DFT results

r2SCAN+rVV10 gives Tl3CeSb2S6 [C2/m] a site moments (Ce) of 0.99 μB.
LDA predicts that hexagonal ordered Ta0.5Nb0.5C [P-6m2] (remark: doubtful) has a density of states within about 0.4 eV of the Fermi level of 0.393 states/eV per atom.
r2SCAN + SOC predicts that tetragonal Fe4CuZn4 [I4/mmm] has a spin magnetisation of 1.08 T.
r2SCAN+rVV10 with HSE06 band edges predicts that a Se-on-Cd antisite in tetragonal ordered Cd0.5Zn0.5Se [I-42d] has a unpaired electrons (charge +2) of 0.00, a unpaired electrons (charge +1) of 1, a unpaired electrons (charge 0) of 0.00, a unpaired electrons (charge -1) of 1 and a unpaired electrons (charge -2) of 0.00.
r2SCAN+rVV10 gives UBiSb [P4/nmm] a density of 10.8 g/cm³.
r²SCAN gives CuHg2BSe4 [I-4] a mean phonon frequency (Cu) of 118 cm-1, a mean phonon frequency (Hg) of 57 cm-1, a mean phonon frequency (B) of 503 cm-1 and a mean phonon frequency (Se) of 162 cm-1.
r2SCAN with HSE06 band edges predicts that an Al-for-Ge substitution in triclinic Na4GeO4 [P-1] (remark: further charges may be stable) has a transition level above valence band (0/-1) of 2.60 eV and a transition level below conduction band (0/-1) of 2.06 eV.
r2SCAN+SOC predicts that P substituting for Ge (site 2 of 6) in Ge6Si5C [Pm] (1 in 12) has a density of states within about 0.4 eV of the Fermi level of 0.128 states/eV per atom.
WC predicts that trigonal PbRu2O6 [P-31m] has a calculated band gap of 0.00 eV.
r2SCAN+rVV10 with HSE06 band edges gives a F self-interstitial in triclinic SrSb2F12 [P-1] (under the most favorable growth conditions for the defect) a formation energy with Fermi level in mid gap of 1.59 eV.
r²SCAN predicts that rhombohedral Ba2PbSb2O8 [R-3m] has a volume of 17.1 Å³ per atom.
PBEsol gives monoclinic Sr6LiMgIn4 [C2/m] ([100] axis strained by -1.5%, remaining dimensions unchanged) a density of states within about 0.4 eV of the Fermi level of 0.710 states/eV per atom.
r²SCAN predicts that monoclinic ScPtGaAl [C2/m] has a shear modulus of 61.9 GPa, a Young's modulus of 160 GPa, a Poisson ratio of 0.29, a density of 8.19 g/cm³, a hydrostatic bulk modulus of 125 GPa and a universal anisotropy index of 0.65.
r²SCAN gives Ca2LaSbO6 [R-3] a hole mass (in the ab plane) of 3.6 m_e and a hole mass (along c) of 4.8 m_e.
r²SCAN gives monoclinic MnIr3 [C2/m] a mean Bader basin volume (Mn) of 9.5 Å³ and a mean Bader basin volume (Ir) of 15.5 Å³.
r2SCAN+U+rVV10 shifted to the HSE06 gap gives monoclinic K2Fe2Cl7 [C2/m] a calculated onset above band gap of 0.02 eV, an onset of direct absorption at 10 per μm of 1.29 eV and a direct absorption at 589 nm of 0.00 per μm.
r²SCAN predicts that tetragonal Ca2GeB2O7 [P-42_1m] has a highest phonon frequency of 1309 cm-1, a highest longitudinal phonon frequency at gamma of 1308 cm-1, a mean phonon frequency of 496 cm-1, a Debye temperature of the mean phonon frequency of 951 K, a widest phonon gap of 102 cm-1 and a zero point energy of 92.2 meV/atom.
r2SCAN+U predicts that orthorhombic ZnNiVO4 [C222_1] has a bulk over shear modulus of 2.78, a longitudinal sound speed of 7.08 km/s, a transverse sound speed of 3.49 km/s, a mean sound speed of 3.92 km/s, a Debye temperature of 535 K and a minimum lattice thermal conductivity of 1.6 W/(m K).
r2SCAN+rVV10 predicts that a Ti(10-11) contact to 1L-α-In2Se3 (tetrahedral In down) (remark: the sheet didn't stay whole) has a unrelaxed work of separation of 6.031 J/m², a spacing of 1.294 Å, a work function of the contact of 4.006 eV and a change of vacuum level on adding the sheet of 1.332 eV.
the Boltzmann equation for a metal (on r2SCAN's electron-phonon coupling, with PBEsol's spin-orbit correction) predicts that orthorhombic Sc3IrAg2 [Cmmm] has a mean free path of electrons at 300 K in r2SCAN, with any correction for spin-orbit coupling of 6.0 nm, a phonon-limited resistivity at 300 K of 25.77 μΩ cm, a resistivity at 300 K of a square wire 8 nm wide in r2SCAN, with any correction for spin-orbit coupling of 32.7 μΩ cm, a Drude lifetime of the electrons at 300 K in r2SCAN, with any correction for spin-orbit coupling of 11.7 fs, a ratio of the highest to the lowest resistivity by direction in r2SCAN, with any correction for spin-orbit coupling of 1.27 and a phonon-limited resistivity at 300 K along the best direction in r2SCAN, with any correction for spin-orbit coupling of 23.38 μΩ cm.
r²SCAN predicts that orthorhombic Sc3Ag4Al4 (103) [Immm] has a work function of 3.38 eV.
r²SCAN predicts that orthorhombic Nb5Pt [Cmmm] has a formation energy of -0.27 eV per atom.
GW (G₀W₀@r2SCAN) gives MgAl2S4 [R-3m] (start: r²SCAN) a calculated band gap of 3.92 eV. Measurements on MgAl2S4 (Pnma) find a band gap of 4.14 eV (single crystal, 300 K, optical energy gap).
r²SCAN gives the 155Gd Mössbauer spectrum of Gd2IrAl4Ge2 [I4/mmm] an isomer shift against a source in SmPd3 (Gd) of 0.56 mm/s, a quadrupole coupling (Gd) of 0.61 mm/s, a field gradient Vzz (Gd) of 1.39 ×10²¹ V/m² and a field gradient's asymmetry (Gd) of 0.35.
PBEsol gives Ni3Zn3Ge [R-3m] (remark: doubtful) a density of states within about 0.2 eV of the Fermi level of 0.497 states/eV per atom.
r²SCAN gives orthorhombic ScMgAu [Pnma] a mean Bader charge (Sc) of 1.55 e, a mean Bader charge (Mg) of 1.44 e and a mean Bader charge (Au) of -2.99 e.
r²SCAN predicts that SrPt2Zn2 [I4/mmm] has a shear modulus of 27.9 GPa, a Young's modulus of 76.5 GPa, a Poisson ratio of 0.37, a density of 10.2 g/cm³, a hydrostatic bulk modulus of 98.0 GPa and a universal anisotropy index of 0.46.
RPA+ on HSE06's orbitals predicts that diffusion of interstitial W in diamond-cubic C (charge state 0) has a migration barrier (in all three dimensions) of 4.31 eV.
r²SCAN predicts that tetragonal YRuAsO [P4/nmm] has an electrons per atom (filled shells, As 4p) of 3.5, a band centre from the Fermi level (filled shells, As 4p) of -4.05 eV, an electrons per atom (filled shells, O 2p) of 4.9 and a band centre from the Fermi level (filled shells, O 2p) of -4.51 eV.
r²SCAN predicts that hexagonal LiBeSb [P6_3mc] (T = 300 K) has a median free path (heat carriers) of 40 nm, a median speed (heat carriers) of 2.5 km/s and a median lifetime (heat carriers) of 18 ps.
r2SCAN+rVV10 shifted to the HSE06 gap gives Sc2Br3Cl [C2/m] a calculated onset above band gap of 0.17 eV, an onset of direct absorption at 10 per μm of 1.01 eV, a direct absorption at 589 nm of 11 per μm and an efficiency of an ideal solar cell 0.5 μm thick by direct absorption of 23.8 %.
r²SCAN predicts that hexagonal AlTi4N3 (10-10) [P6_3/mmc] (outermost layer a half-occupied layer of Ti4N2, subsurface AlTi2N2) has an outer atoms move out from slab middle (Ti) of -0.34 Å and an outer atoms move out from slab middle (N) of -0.18 Å.